Computed values

Compound & Space group & System & Theory & Remark & Result & measured \\
\hline
rutile GeO$_{2}$ & - & under biaxial strain of +3% in the (100) plane & PBEsol on HSE06 bands+SOC & - & electron mobility at 300 K (mean over directions) 476.6 cm²/(V s); electron mobility at 300 K (in the strained plane, on average) 516.8 cm²/(V s); electron mobility at 300 K (normal to the strained plane) 396.3 cm²/(V s) & - \\
cubic Li$_{2}$S & - & - & r2SCAN+rVV10 & - & magnetic moment 0.00 μB/atom & - \\
ilmenite-type MgMnO$_{3}$ & - & - & r2SCAN+rVV10 & - & density 4.43 g/cm³; energy above competing phases -17 meV/atom; cohesive energy 5.28 eV/atom & - \\
hexagonal TaB$_{2}$ & - & uniaxial [11$\bar{2}$0] strain of -3.6% & PBEsol & - & mean transverse strain 0.946 % & - \\
Pt & Fm-3m & at 20 GPa & r2SCAN & - & electron-phonon coupling constant λ 0.542; electrons' mean free path at 300 K 6.889 nm & Pt (Fm-3m) at ambient pressure: electron–phonon coupling constant 0.6 (empirical, from tunnelling, Tc and specific heat) \\
Ge1 O3 Sr1 & R32, #155 & - & PBE & - & volume 13.2 Å³/atom & Ge1 O3 Sr1 (C2/c): volume 15.91 Å³/atom (293 K, diffraction) \\
GdNi3IrB & C222 & - & r2SCAN & - & formation energy -0.52 eV/atom & - \\
KMnP & P4/nmm & - & r2SCAN+rVV10 & - & magnetic moment 0.00 μB/atom & - \\
Ir1 Si4 Zr4 & C2/m, #12 & - & r2SCAN & - & density 7.20 g/cm³; energy above competing phases 2 meV/atom; cohesive energy 6.45 eV/atom; states at Fermi level 0.31 per eV per atom & - \\
HfTc2Al & Fm-3m & - & anisotropic Eliashberg theory in PBEsol & - & superconducting temperature by anisotropic Eliashberg theory 6.8 K & - \\
P1 S1 Y1 & Pnma, #62 & - & G₀W₀@r2SCAN & - & least direct gap by G0W0 from r2SCAN 0.99 eV; excess of the least direct gap over the band gap by G0W0 from r2SCAN 0.04 eV & - \\
Cr1 O6 Ti1 V2 & R3, #146 & - & r2SCAN+rVV10 & - & volume 9.9 Å³/atom & - \\
S1 Se1 Zr1 & P3m1, #156 & - & r2SCAN & - & hole mass in the heaviest direction 5.42 mₑ; holes' distance to the next band at their edge 0.00 eV; electrons' least distance to the next band, among the states near their edge 1.96 eV; holes' least distance to the next band, among the states near their edge 0.00 eV; mean mass of the heavier carrier 0.71 mₑ & - \\
Cl4 Cu1 Nb1 O1 & P1, #1 & - & r2SCAN+rVV10 & - & density 3.51 g/cm³; cohesive energy 4.32 eV/atom & - \\
Na2O2 & P-62m & - & a calculation of effective masses (r2SCAN on HSE06's structure, without spin-orbit coupling) & - & hole mass in the lightest direction 2.20 mₑ; hole mass in the heaviest direction 5.23 mₑ; holes' distance to the next band at their edge 0.00 eV; electrons' least distance to the next band, among the states near their edge 0.61 eV; holes' least distance to the next band, among the states near their edge 0.00 eV & - \\
B2 Hg1 Li2 & P$\bar{6}$m2, #187 & - & PBE & - & volume 13.1 Å³/atom & - \\
ZnSc$_{2}$Te$_{4}$ spinel & - & - & HSE06 with spin-orbit coupling & - & theoretical band gap 0.00 eV & - \\
perovskite SrHfS3 & Pnma & - & HSE06 & - & theoretical band gap 2.31 eV & - \\
Ni1 Se36 Sn17 & P$\bar{3}$m1, #164 & - & r2SCAN+rVV10 & - & magnetic moment 0.00 μB/atom & - \\
rocksalt SrS & - & - & GW (G₀W₀@PBE) & - & theoretical smallest direct gap 4.506 eV & smallest direct gap 4.83 eV (NaCl type, single crystal, 2 K, direct gap at X point) \\
rock-salt LiCl & Fm-3m & +1.2% biaxial strain in the (001) plane & HSE06@PBE & - & theoretical band gap 7.76 eV & unstrained LiCl (rock-salt, Fm-3m): band gap 9.5 eV (approximate) \\
LiSrPo3 & Cmcm & - & r2SCAN & - & volume 33.7 Å³/atom & - \\
BaLaCuSe3 & Cmcm & - & PBE & - & formation energy -1.63 eV/atom & - \\
rock-salt ScSe & Fm-3m & -0.75% uniaxial strain along [110] & PBEsol & - & density 5.255 g/cm³; mean distance to the nearest neighbour 2.694 Å; shortest distance from Se to its first shell of neighbours 2.694 Å; longest distance from Se to its first shell of neighbours 2.698 Å; mean transverse strain 0.261 % & - \\
ordered Ge$_{0.75}$Si$_{0.25}$ & P$\bar{4}$m2, #115 & under biaxial strain of -2% in the (100) plane & HSEsol & - & theoretical band gap 0.69 eV & - \\
Al1 N2 Y1 & P3m1, #156 & under biaxial strain of +1.5% in the (0001) plane & PBEsol & - & shear modulus (Hill average) 43.21 GPa; Young's modulus (Hill average) 116.8 GPa; elastic constant C11 189.3 GPa; elastic constant C12 92.97 GPa; elastic constant C13 110.8 GPa & - \\
Be1 Br1 I1 & Cmmm, #65 & temperature: 300, carriers: holes, doping: 19 & r2SCAN's bands with HSE06's correction to the gap (with spin-orbit coupling) & - & theoretical band gap with spin-orbit coupling 4.95 eV & - \\
alpha-Ti & P6$_{3}$/mmc, #194 & - & WC & without LO-TO splitting & highest zone-center phonon 193 cm-1 & - \\
Ge1 Li1 Ru1 Zr1 & F$\bar{4}$3m, #216 & - & isotropic Eliashberg theory in PBEsol & - & superconducting temperature by isotropic Eliashberg theory 10.7 K & - \\
Pb1 S1 Sn1 Te1 (11$\bar{2}$0) surface & R3m, #160 & d$_{slab}$ = 6.6 Å & HSEsol & - & surface ionization energy 4.80 eV & - \\
B4 Li2 O7 & I4$_{1}$cd, #110 & - & HSE06 & - & formation energy -2.53 eV/atom & formation enthalpy -803.6 kcal/mol (polycrystal, 298 K, solution calorimetry) \\
ZrC6 & Im-3m & - & PBE & - & density 5.30 g/cm³; energy above competing phases 1712 meV/atom; cohesive energy 6.16 eV/atom; states at Fermi level 0.60 per eV per atom & - \\